Calculated properties

CsLaFeZr6Cl18 (No. 163)
functional: r2SCAN+rVV10
electron density of states mass: 8.0 m_e
effective density of conduction states at 300 K: 5.7e+20 per cm³
distance to the next conduction band: 0.00 eV
hole mass: 46 m_e
hole density of states mass: 19 m_e
effective density of valence states at 300 K: 2.1e+21 per cm³

Ca3Ir2O9 (No. 167)
functional: r²SCAN
formation energy: -1.75 eV/atom

Pd3Se4 (No. 12)
functional: r2SCAN+rVV10
net magnetic moment: 0.00 μB/atom

BaCeAs2 (No. 227)
functional: r2SCAN+rVV10
bulk modulus: 58 GPa

Cs3ReO4 (No. 44), Re-site Ru (Ru_Re), 1-in-4 replacement
functional: r2SCAN+rVV10
net spin moment of the cell: 1 μB
largest spin moment on one atom: 0.515 μB

Cs2PbZn2S4 (No. 12), +1.6% biaxial strain parallel to (001)
functional: PET-OMat-S (machine-learned potential)
volume: 29.3 Å³/atom

CuMn2(PO4)3 (No. 2), at 300 kelvin
functional: r2SCAN+U
median free path (heat carriers): 1.9 nm
median speed (heat carriers): 2.0 km/s
median lifetime (heat carriers): 1.1 ps

Ni3Co3S8 (No. 166)
functional: r²SCAN
mean Bader charge (Ni): 0.76 e
mean Bader charge (Co): 0.81 e
mean Bader charge (S): -0.59 e

La3Co4Si4 (No. 71)
functional: r²SCAN
formation energy: -0.54 eV/atom

Cs2Pd3(P2O7)2 (No. 36)
functional: r²SCAN
nearest neighbours (P–O): 1.51 Å
nearest neighbours (Pd–O): 2.01 Å
nearest neighbours (Cs–O): 3.13 Å

Li2CrO3 (No. 12)
functional: r²SCAN
bulk modulus: 132 GPa

Ce3Al (P63/mmc)
functional: r²SCAN
electrons per atom (filled shells, Ce 5d): 2.4
band centre from the Fermi level (filled shells, Ce 5d): -1.33 eV
electrons per atom (filled shells, Ce 4f): 1.1
band centre from the Fermi level (filled shells, Ce 4f): -0.42 eV
electrons per atom (filled shells, Al 3p): 1.8
band centre from the Fermi level (filled shells, Al 3p): -1.47 eV

F (Cmce)
functional: r2SCAN+rVV10
mean Bader charge (F): 0.00 e

indium(I) bromide (InBr) (No. 141)
functional: HSE
theoretical least direct gap: 1.63 eV
theoretical band gap with spin-orbit coupling: 1.33 eV
measured: InBr (Cmcm): smallest direct gap 2.33 eV (2 K, polarised reflection), band gap 2.13 eV (single crystal, 2 K, wavelength-modulated absorption)

Cu7Al2O10 (C2/m), (100) surface
functional: GGA-PBEsol
surface energy: 0.58 J/m2

Ag5Au2 (No. 12)
functional: GGA-PBEsol
remark: doubtful: the k-mesh, or the interpolation on it, may be too coarse
lattice constant a: 4.983 Å
lattice constant b: 2.850 Å

YIrC (P42/mmc)
functional: r²SCAN
elastic constant (C11): 484 GPa
elastic constant (C12): 80.1 GPa
elastic constant (C13): 90.1 GPa
elastic constant (C33): 126 GPa
elastic constant (C44): 42.6 GPa
elastic constant (C66): 32.9 GPa

Na2OsO4 (No. 189)
functional: r2SCAN + SOC
remark: The undoped crystal's own electrons and holes change the coefficient by 10 μV/K or more up to 10¹⁹ per cm³ at 600 K and up to 10²⁰ at 900 K, and the second set's often at heavier doping and lower temperature too. Those values hang on the gap, and on giving electrons and holes the same relaxation time. r2SCAN usually makes a gap too narrow. HSE06 gives these bands a gap of 1.79 eV
undoped conductivity over relaxation time (a, 300 K): 3.5e-05 ×10¹⁸ per Ω m s
undoped conductivity over relaxation time (a, 600 K): 0.0088 ×10¹⁸ per Ω m s
undoped conductivity over relaxation time (a, 900 K): 0.061 ×10¹⁸ per Ω m s
undoped conductivity over relaxation time (c, 300 K): 0.0014 ×10¹⁸ per Ω m s
undoped conductivity over relaxation time (c, 600 K): 0.56 ×10¹⁸ per Ω m s
undoped conductivity over relaxation time (c, 900 K): 4.8 ×10¹⁸ per Ω m s

Y2ZrRh2 (No. 71)
functional: r²SCAN
colour CIELAB (L*): 79
colour CIELAB (a*): 1
colour CIELAB (b*): 2
colour CIELAB (C*): 3

Sc4AsSbBi2 (No. 10)
functional: GGA-PBEsol
density of states within about 0.2 eV of the Fermi level: 0.215 states/eV per atom
shear modulus (Hill average): 37.34 GPa
Young's modulus (Hill average): 95.64 GPa
Poisson's ratio (Hill average): 0.281
longitudinal speed of sound in a polycrystal: 4.227 km/s
transverse speed of sound in a polycrystal: 2.334 km/s

Ba2(CO3)F2 (No. 60)
functional: r²SCAN
distance to the next valence band: 0.00 eV

LuCu6O8 (No. 225)
functional: r²SCAN
formation energy: -1.25 eV/atom

V12CrGe3 (Pmmm)
functional: r²SCAN
volume: 13.2 Å³/atom

V2Pt3Ir3 (No. 187)
functional: PET-MAD-S 1.6 (machine-learned potential)
lowest optical phonon at the zone centre (negative if imaginary): 81.80 cm⁻¹